[DFT-PBEsol] Li3Bi (Immm): average linear thermal expansion coefficient at 300 K = 33.80 10⁻⁶/K, Grüneisen γ(300 K) = 1.514, constant-pressure heat capacity at 300 K = 93.16 J/(mol K), entropy at 298.15 K = 120.80 J/(mol K)
[PET-OMAD-S (machine-learned potential)] cooperite (PtS): average linear thermal expansion coefficient at 300 K = 7.712 10⁻⁶/K, Grüneisen γ(300 K) = 1.444, constant-pressure heat capacity at 300 K = 44.06 J/(mol K), entropy at 298.15 K = 59.68 J/(mol K) [measured: heat capacity 43.4 J/(mol K) (298.15 K, evaluated table of thermochemical data), standard entropy 55 J/(mol K) (tetragonal)]
[DFT-r2SCAN] InSb: average linear thermal expansion coefficient at 300 K = 5.991 10⁻⁶/K, Grüneisen γ(300 K) = 0.687, constant-pressure heat capacity at 300 K = 48.52 J/(mol K), entropy at 298.15 K = 87.24 J/(mol K) [measured: linear thermal expansion coefficient 4.9 10⁻⁶/K (293 to 333 K), Grüneisen parameter 0.5 (298 K), heat capacity 11.673 cal/(mol K) (298 K), standard entropy 86.2 J/(mol K) (298.15 K)]
[DFT-PBEsol] Sc3AlIr4 (Im-3m): average linear thermal expansion coefficient at 300 K = 7.692 10⁻⁶/K, Grüneisen γ(300 K) = 1.849, constant-pressure heat capacity at 300 K = 186.72 J/(mol K), entropy at 298.15 K = 241.68 J/(mol K)
[DFT-PBEsol] tetragonal zircon BiVO4 (I41/amd): average linear thermal expansion coefficient at 300 K = 6.921 10⁻⁶/K, linear thermal expansivity normal to the c-axis at 300 K = 4.236 10⁻⁶/K, linear thermal expansivity along c at 300 K = 12.29 10⁻⁶/K, Grüneisen γ(300 K) = 1.087, constant-pressure heat capacity at 300 K = 117.18 J/(mol K), entropy at 298.15 K = 144.30 J/(mol K) [measured: BiVO4 (monoclinic, C2/c): linear thermal expansion coefficient 4.664 10⁻⁶/K (ceramic, 298 to 508 K, dilatometry)]
[DFT-PBEsol] chalcopyrite CuBS2: average linear thermal expansion coefficient at 300 K = 7.070 10⁻⁶/K, Grüneisen γ(300 K) = 1.152, constant-pressure heat capacity at 300 K = 78.28 J/(mol K), entropy at 298.15 K = 81.16 J/(mol K)
[DFT-PBEsol] ordered Mg0.5Cd0.5Se (Cm): average linear thermal expansion coefficient at 300 K = 3.037 10⁻⁶/K, Grüneisen γ(300 K) = 0.316, constant-pressure heat capacity at 300 K = 47.12 J/(mol K), entropy at 298.15 K = 76.96 J/(mol K)
[PET-OMAD-S (machine-learned potential)] Sc4Cu3Ru (Im-3m): average linear thermal expansion coefficient at 300 K = 12.44 10⁻⁶/K, Grüneisen γ(300 K) = 1.638, constant-pressure heat capacity at 300 K = 192.48 J/(mol K), entropy at 298.15 K = 272.72 J/(mol K)
[DFT-r2SCAN] Ru4AlGa3 (Im-3m): average linear thermal expansion coefficient at 300 K = 9.427 10⁻⁶/K, Grüneisen γ(300 K) = 2.201, constant-pressure heat capacity at 300 K = 193.12 J/(mol K), entropy at 298.15 K = 242.96 J/(mol K)
[DFT (LDA)] Mo (Im-3m): average linear thermal expansion coefficient at 300 K = 4.804 10⁻⁶/K, Grüneisen γ(300 K) = 1.621, constant-pressure heat capacity at 300 K = 23.75 J/(mol K), entropy at 298.15 K = 28.59 J/(mol K) [measured: linear thermal expansion coefficient 5 10⁻⁶/K (298 K), Grüneisen parameter 1.6 (bcc), heat capacity 24.1 J/(mol K) (solid), standard entropy 6.83 cal/(mol K) (298 K, low-temperature calorimetry)]
[DFT-PBEsol] rock-salt InN (Fm-3m): average linear thermal expansion coefficient at 300 K = 11.28 10⁻⁶/K, Grüneisen γ(300 K) = 2.150, constant-pressure heat capacity at 300 K = 43.48 J/(mol K), entropy at 298.15 K = 48.26 J/(mol K) [measured: InN (hexagonal, P63mc): standard entropy 43.5 J/(mol K) (298 K); InN (wurtzite, P63mc): linear thermal expansion coefficient 3.8 10⁻⁶/K (298 K), heat capacity 41.22 J/(mol K)]
[PET-OMAD-S (machine-learned potential)] Sr (Im-3m): average linear thermal expansion coefficient at 300 K = 31.81 10⁻⁶/K, Grüneisen γ(300 K) = 1.381, constant-pressure heat capacity at 300 K = 25.64 J/(mol K), entropy at 298.15 K = 52.87 J/(mol K) [measured: Sr (Fm-3m): linear thermal expansion coefficient 22.5 10⁻⁶/K (298 K, CRC Handbook value), Grüneisen parameter 0.9, standard entropy 54.4 J/(mol K) (298 K); Sr (α, Fm-3m): heat capacity 26.4 J/(mol K) (300 K)]
[PET-OMAD-S (machine-learned potential)] ZrSi (Fm-3m): average linear thermal expansion coefficient at 300 K = 7.778 10⁻⁶/K, Grüneisen γ(300 K) = 1.424, constant-pressure heat capacity at 300 K = 44.52 J/(mol K), entropy at 298.15 K = 52.08 J/(mol K) [measured: ZrSi (phase not stated): linear thermal expansion coefficient 8.3 10⁻⁶/K]
[PET-OMAD-S (machine-learned potential)] chalcopyrite CdSiAs2: average linear thermal expansion coefficient at 300 K = 5.954 10⁻⁶/K, Grüneisen γ(300 K) = 0.729, constant-pressure heat capacity at 300 K = 91.48 J/(mol K), entropy at 298.15 K = 135.80 J/(mol K) [measured: standard entropy 150.8 J/(mol K)]
[DFT-PBEsol] Sc2AlN3 (Pmmm): average linear thermal expansion coefficient at 300 K = 10.83 10⁻⁶/K, Grüneisen γ(300 K) = 2.410, constant-pressure heat capacity at 300 K = 114.36 J/(mol K), entropy at 298.15 K = 94.08 J/(mol K)
[DFT-PBEsol] Ba-I: average linear thermal expansion coefficient at 300 K = 19.39 10⁻⁶/K, Grüneisen γ(300 K) = 0.718, constant-pressure heat capacity at 300 K = 26.04 J/(mol K), entropy at 298.15 K = 62.59 J/(mol K) [measured: linear thermal expansion coefficient 20.6 10⁻⁶/K (298 K, CRC Handbook value), Grüneisen parameter 0.9 (298 K, approximate), heat capacity 28.07 J/(mol K) (bcc, 298 K), standard entropy 63 J/(mol K) (298 K)]
[DFT-PBEsol] CsCl-type RuSi (Pm-3m): average linear thermal expansion coefficient at 300 K = 7.764 10⁻⁶/K, Grüneisen γ(300 K) = 2.195, constant-pressure heat capacity at 300 K = 44.70 J/(mol K), entropy at 298.15 K = 46.48 J/(mol K)
[DFT-r2SCAN] B2 InPd: average linear thermal expansion coefficient at 300 K = 19.05 10⁻⁶/K, Grüneisen γ(300 K) = 3.287, constant-pressure heat capacity at 300 K = 51.92 J/(mol K), entropy at 298.15 K = 89.16 J/(mol K)
[DFT-r2SCAN] Pd2SO (Fmmm): average linear thermal expansion coefficient at 300 K = 5.259 10⁻⁶/K, Grüneisen γ(300 K) = 0.852, constant-pressure heat capacity at 300 K = 85.00 J/(mol K), entropy at 298.15 K = 100.68 J/(mol K)
[PET-OMAD-S (machine-learned potential)] ScNi (R-3m): average linear thermal expansion coefficient at 300 K = 13.03 10⁻⁶/K, Grüneisen γ(300 K) = 1.679, constant-pressure heat capacity at 300 K = 48.12 J/(mol K), entropy at 298.15 K = 68.82 J/(mol K)
[DFT-r2SCAN] Cu2AgAl3O6 (C2/m): average linear thermal expansion coefficient at 300 K = 6.573 10⁻⁶/K, Grüneisen γ(300 K) = 1.222, constant-pressure heat capacity at 300 K = 214.3 J/(mol K), entropy at 298.15 K = 198.1 J/(mol K)
[DFT-r2SCAN] Cu3ScAl2O6 (C2/m): average linear thermal expansion coefficient at 300 K = 5.075 10⁻⁶/K, Grüneisen γ(300 K) = 0.901, constant-pressure heat capacity at 300 K = 220.3 J/(mol K), entropy at 298.15 K = 217.0 J/(mol K)
[DFT-r2SCAN] Y3GaO6 (R3): average linear thermal expansion coefficient at 300 K = 6.362 10⁻⁶/K, Grüneisen γ(300 K) = 1.119, constant-pressure heat capacity at 300 K = 202.2 J/(mol K), entropy at 298.15 K = 201.7 J/(mol K) [measured: Y3GaO6 (Cmc21): linear thermal expansion coefficient 10.7 10⁻⁶/K (polycrystal, 69.98% dense, 295 to 1273 K, dilatometry)]
[PET-OMAD-S (machine-learned potential)] chalcopyrite MgGeAs2: average linear thermal expansion coefficient at 300 K = 5.319 10⁻⁶/K, Grüneisen γ(300 K) = 0.558, constant-pressure heat capacity at 300 K = 92.64 J/(mol K), entropy at 298.15 K = 133.96 J/(mol K)
[DFT-PBEsol] zinc-blende GaN (F-43m): average linear thermal expansion coefficient at 300 K = 3.865 10⁻⁶/K, Grüneisen γ(300 K) = 0.842, constant-pressure heat capacity at 300 K = 35.60 J/(mol K), entropy at 298.15 K = 32.90 J/(mol K) [measured: GaN (P63mc): heat capacity 35.2 J/(mol K), standard entropy 36.4 J/(mol K) (at 298 K, by low-temperature heat-capacity calorimetry); GaN (hexagonal, P63mc): linear thermal expansion coefficient 5.59 10⁻⁶/K (used for in-plane mismatch)]
[DFT-PBEsol] Sc2YN3 (Immm): average linear thermal expansion coefficient at 300 K = 8.757 10⁻⁶/K, Grüneisen γ(300 K) = 1.913, constant-pressure heat capacity at 300 K = 120.18 J/(mol K), entropy at 298.15 K = 106.62 J/(mol K)
[PET-OMAD-S (machine-learned potential)] Ag2AlInO4 (C2/m): average linear thermal expansion coefficient at 300 K = 6.892 10⁻⁶/K, Grüneisen γ(300 K) = 1.058, constant-pressure heat capacity at 300 K = 159.12 J/(mol K), entropy at 298.15 K = 184.24 J/(mol K)
[PET-OMAD-S (machine-learned potential)] chalcopyrite AgGaTe2: average linear thermal expansion coefficient at 300 K = 9.082 10⁻⁶/K, Grüneisen γ(300 K) = 0.937, constant-pressure heat capacity at 300 K = 97.32 J/(mol K), entropy at 298.15 K = 177.88 J/(mol K) [measured: linear thermal expansion coefficient 4.2 10⁻⁶/K, standard entropy 186.8 J/(mol K) (298 K, EMF)]
[PET-OMAD-S (machine-learned potential)] TeSe (C2): average linear thermal expansion coefficient at 300 K = 13.84 10⁻⁶/K, Grüneisen γ(300 K) = 0.856, constant-pressure heat capacity at 300 K = 49.08 J/(mol K), entropy at 298.15 K = 87.24 J/(mol K)
[DFT-PBEsol] RuIrGa2 (P4/mmm): average linear thermal expansion coefficient at 300 K = 10.03 10⁻⁶/K, Grüneisen γ(300 K) = 2.455, constant-pressure heat capacity at 300 K = 97.52 J/(mol K), entropy at 298.15 K = 134.44 J/(mol K)
[PET-OMAD-S (machine-learned potential)] tetragonal PdO (P42/mmc): average linear thermal expansion coefficient at 300 K = 5.492 10⁻⁶/K, Grüneisen γ(300 K) = 0.982, constant-pressure heat capacity at 300 K = 38.88 J/(mol K), entropy at 298.15 K = 41.78 J/(mol K) [measured: linear thermal expansion coefficient 6.7 10⁻⁶/K (tetragonal, along a, 293 to 1023 K), heat capacity 31.4 J/(mol K) (298 K), standard entropy 39.58 J/(mol K) (298.15 K, adiabatic calorimetry)]
[DFT-PBEsol] SrTl (Pm-3m): average linear thermal expansion coefficient at 300 K = 21.06 10⁻⁶/K, Grüneisen γ(300 K) = 1.481, constant-pressure heat capacity at 300 K = 51.48 J/(mol K), entropy at 298.15 K = 109.74 J/(mol K)